Computed values

HfPd on top of a-HfSiO4; r2SCAN with HSE06 band edges (remark: a learned potential made the glass; doubtful); p-type Schottky barrier height: 4.847 eV
CdHgZn2Te4 in Cm, (010) surface, 4.4 Å film; DFT (r2SCAN); surface ionization energy: 5.73 eV
hexagonal Bi2Ge2Te5 in P-3m1; hybrid DFT (HSE06); calculated fundamental gap including spin–orbit effects: 0.00 eV
TlCuMnTeSe2 in P21/m; DFT (r2SCAN); selenium 4p density of states at the Fermi energy per eV per selenium atom: 0.44
Si48N52 glass (2.539 g/cm3); r2SCAN with HSE06's shift (remark: a learned potential made the glass; this method failed a lab check: refractive index); refractive index (633 nm): 2.218
chalcopyrite ZnGeAs2; first-order quasi-harmonic phonons in HSE06 (with r2SCAN's k-mesh correction); mean atomic volume at room temperature from the HSE06 hybrid functional with lattice vibrations included: 22.94 A^3/atom; proportion of the positive thermal expansion contribution cancelled by negative-Grüneisen phonons at room temperature in HSE06: 7 %; vs expt.: volume = 22.40 Å³/atom (diffraction)
orthorhombic Ru2Ni13Y3 in Cmmm, No. 65; DFT (r2SCAN); maximum magnetic moment on an individual atom: 0.91 μ_B; magnetization: 0.35 T; spin polarization ratio at the Fermi energy (absolute value): 44 %; energy gain of the FM state over the most stable alternative spin configuration: 20 meV per magnetic atom
rutile GeO2; hybrid DFT (HSE06); calculated direct gap Eg^dir: 3.65 eV; vs expt.: band gap = 4.68 eV (rutile)
2H-LiNbS2 in P63/mmc; r2SCAN shifted to the HSE06 gap; static refractive index n(0): 3.36; optical permittivity ε_opt: 11.3; refractive index at a wavelength of 589 nm: 4.50; birefringence in the long-wavelength limit: 0.799; Δn(589 nm): 1.960; direct absorption onset at α = 1 μm⁻¹: 1.95 eV
FePd3Pt2 in Cmmm; DFT (r2SCAN); Fe 3d orbital occupancy per atom: 6.3; mean energy of the filled iron 3d states measured from the Fermi level: -4.09 eV; Pd 4d orbital occupancy per atom: 9.3; mean energy of the filled palladium 4d states measured from the Fermi level: -3.01 eV; Pt 5d orbital occupancy per atom: 9.0; mean energy of the filled platinum 5d states measured from the Fermi level: -3.16 eV
ZrGe in Pnma, Si substituting for Ge, 1 in 16; DFT-LDA (remark: doubtful: it includes the strain energy of another functional's geometry); substitution energy E_sub: -0.20 eV
trigonal Sn2Sb2Te5 in P-3m1, No. 164; r2SCAN + SOC (remark: The undoped crystal's own electrons and holes change the coefficient by 10 μV/K or more up to 10¹⁸ per cm³ at 300 K, up to 10¹⁹ at 600 K and up to 10²⁰ at 900 K, and the second set's often at heavier doping and lower temperature too. Those values hang on the gap, and on giving electrons and holes the same relaxation time. r2SCAN usually makes a gap too narrow. HSE06 gives these bands a gap of 0.15 eV); intrinsic S at room temperature (DOS scattering model): 31 uV/K; intrinsic S at T = 600 K (DOS scattering model): 24 uV/K